Simulation summary

According to r²SCAN+rVV10, AgAu2AlTe4 (space group I-42m) has an elastic constant C11 of 62.4 GPa, an elastic constant C12 of 56.3 GPa, an elastic constant C13 of 53.8 GPa, an elastic constant C33 of 70.5 GPa, an elastic constant C44 of 14.1 GPa and an elastic constant C66 of 14.2 GPa. According to vdW-DF2, a neutral Ca vacancy in Ca2ZnSn (space group P4/mmm) (32-atom cell, from the pure elements) (remark: doubtful: it includes the strain energy of another functional's geometry) has a formation energy E_f of 2.01 eV. At the r²SCAN+rVV10 level, K3Pa2PuTe6 (space group C2/m) shows a spin polarization P of the electric current of 100 %. According to PET-OMAD-S (machine-learned potential), K2CdCl4 (space group C2/m) has an average volume per atom of 26.7 Å³ per atom. According to SG4, CdPbAsP (space group I2_12_12_1) (superlattice with 1/1 periodicity) has an average volume per atom of 27.8 Å³ per atom. According to an optimally tuned hybrid with spin-orbit coupling, double perovskite Sr2AlTaO6 (space group Fm-3m) has a calculated band gap of 6.04 eV. At the r²SCAN level, LiPd6Si4 (space group P-6m2) shows a N(EF) of 0.22 per eV per atom. According to r²SCAN with spin–orbit coupling, n-type carriers in hexagonal BaTiS3 (space group P6_3/mmc) (remark: The undoped crystal's own electrons and holes change the coefficient by 10 μV/K or more up to 10²⁰ per cm³ at 300 K, up to 10²⁰ at 600 K and up to 10²⁰ at 900 K, and the second set's often at heavier doping and lower temperature too. Those values hang on the overlap, and on giving electrons and holes the same relaxation time. r2SCAN can close a real gap. HSE06 gives these bands a gap of 0.17 eV) has a thermoelectric power at 300 K and a carrier density of 1e+18 cm⁻³ of -4 μV K⁻¹, a thermoelectric power at 300 K and a carrier density of 1e+19 cm⁻³ of -16 μV K⁻¹, a thermoelectric power at 300 K and a carrier density of 1e+20 cm⁻³ of -77 μV K⁻¹ and a thermoelectric power at 300 K and a carrier density of 1e+21 cm⁻³ of -35 μV K⁻¹. At the HSE06 with spin–orbit coupling level, the In0.375Al0.625P0.9375Sb0.0625/ZnTe0.3125Se0.6875 interface, (110) orientation, at the in-plane lattice constant of GaAs shows a valence band offset (In0.375Al0.625P0.9375Sb0.0625 relative to ZnTe0.3125Se0.6875) of -0.0967 eV, a calculated band gap Eg of In0.375Al0.625P0.9375Sb0.0625 of 1.91 eV and a calculated band gap Eg of ZnTe0.3125Se0.6875 of 1.94 eV. According to r²SCAN, YScAl4 (space group F-43m) has a formation energy of -0.55 eV/atom. At the r²SCAN level, RuRh4 (space group I4/m) shows a Bader volume averaged over Ru sites of 13.5 Å^3 and a Bader volume averaged over Rh sites of 13.7 Å^3. At the r²SCAN with HSE06 band edges level, ScNiGa2 on top of SiGe(001) (remark: this method failed its lab check) shows a barrier height ΦBn of 0.46 eV and a barrier height ΦBp of 0.57 eV. At the r²SCAN level, Sr2Pt3GaGe4 (space group P-4m2) shows a plasma frequency of 4.95 eV, a root-mean-square Fermi velocity of 7.23 ×10⁵ m/s, a product of resistivity and mean free path of 15.0 ×10⁻¹⁶ Ω m², an ωp,min of 3.28 eV, a maximum plasma frequency of 5.60 eV and a product of resistivity and electron mean free path along the most favourable axis of 12.0 ×10⁻¹⁶ Ω m². According to GGA-PBEsol, Ga4N2PAs (space group I-4) (remark: without LO-TO splitting) has a highest-frequency Γ mode without LO–TO splitting of 550 cm^-1. At the GGA-PBEsol level, the neutral tin vacancy in Ag6SnSb (space group P4/mmm) (32-atom supercell, referenced to the pure elements) (remark: doubtful) shows a formation energy E_f of 1.20 eV. At the r²SCAN level, SrMg5In2 (space group Immm) shows an In quadrupolar coupling constant CQ (absolute value) of 26.7 MHz and a highest zero-field quadrupole resonance frequency of the In nuclei of 4.14 MHz. According to r²SCAN+rVV10, Tl2AtBr (space group R-3m) has a conduction-band effective mass of 0.28 m₀. At the r²SCAN+U level, Fe2(OH)3Cl (space group P2_1/c) shows a calculated band gap of 2.83 eV. According to r²SCAN with HSE06's shift, In2O3-SnO2-Al2O3 glass (33.3 mol% In2O3 and 21.7 mol% Al2O3, balance SnO2) (remark: a learned potential made the glass) has a calculated Tauc band gap of 2.561 eV and a refractive index (633 nm) of 1.991. At the r²SCAN+U shifted to the HSE06 gap level, RbKCrO3 (space group P-1) shows a n∞ of 1.82, an optical permittivity ε_opt of 3.33, a refractive index at a wavelength of 589 nm of 1.86, a double refraction at long wavelengths of 0.144, a Δn(589 nm) of 0.162 and an Abbe value of 29. Experimentally, unstrained Mg2Si (Fm-3m) has a volume of 21.34 Å³/atom (diffraction). According to GGA-PBEsol, anticotunnite Mg2Si (-0.8% uniaxial strain parallel to [001]) has an average volume per atom of 19.3 Å³ per atom. According to r²SCAN, CeRh4B4 (space group P4_2/nmc) has a Bader volume averaged over Ce sites of 16.9 Å^3, a Bader volume averaged over Rh sites of 14.6 Å^3 and a Bader volume averaged over B sites of 7.8 Å^3. At the r²SCAN+rVV10 level, hexagonal niobium disilicide (0001) on a hexagonal tungsten disulfide (0001) substrate (remark: this method failed a lab check: work of separation) shows a work of separation (WoS) of 0.675 J/m^2. At the r²SCAN level, BaMg2Ga3 (space group Cmcm) shows a width of the photon-energy range with hyperbolic dispersion of 0.00 eV and an absorptive part ε2 of the interband dielectric function averaged from 800 to 2500 nm of 31. At the r²SCAN+rVV10 level, Y2HfS5 (space group Cmcm) shows a formation energy relative to the convex hull of 116 meV per atom, a cohesion energy of 5.94 eV/atom, a density of 4.03 g cm⁻³ and a formation energy per atom including spin-orbit coupling of -2.090 eV/atom. At the GGA-PBEsol level, Ta2Nb3VC3 (space group P3m1) shows a softest optical mode frequency at q = 0 (negative if unstable) of 54.40 cm^-1, a phonon-limited in-plane resistivity ρab at 300 K of 35.24 uOhm cm, a phonon contribution to the c-axis resistivity at 300 K of 39.83 uOhm cm, a λ of 0.296 and an electron mean free path at 300 K of 9.711 nm. According to r²SCAN, La2GeWO8 (space group I-4) has a formation energy relative to the convex hull of 0.0 meV per atom, a cohesion energy of 6.47 eV/atom, a density of 6.70 g cm⁻³ and a formation energy per atom including spin-orbit coupling of -2.930 eV/atom. At the optB86b-vdW level, Ti3Nb3Si4 (space group Amm2) shows a mean density of states in a window of roughly ±0.2 eV centred on EF of 0.400 states/eV per atom. At the r²SCAN level, Sr8Y (space group I4/mmm) shows a modulus of rigidity (G) of 6.3 GPa, a Young's modulus (Y) of 16.3 GPa, a Poisson's ratio (μ) of 0.30, a density of 2.75 g cm⁻³, a bulk modulus −V(∂P/∂V) of 13.5 GPa and a universal elastic anisotropy (AU) of 9.1. At the r²SCAN level, TiMoC2 (space group R3m) shows a N(EF) of 0.045 per eV per atom. At the r²SCAN level, Ho2ReB6 (space group Pbam) shows a principal component of the electric field gradient at the rhenium site of 10.6 ×10²¹ V/m², a Re-site field-gradient asymmetry parameter of 0.27, a Re quadrupolar coupling constant CQ (absolute value) of 497 MHz and a highest zero-field quadrupole resonance frequency of the Re nuclei of 147 MHz. At the r²SCAN level, Hf2Pd2Ag (space group P4/mbm) shows a total DOS at the Fermi energy calculated with SOC of 0.67 per eV per atom.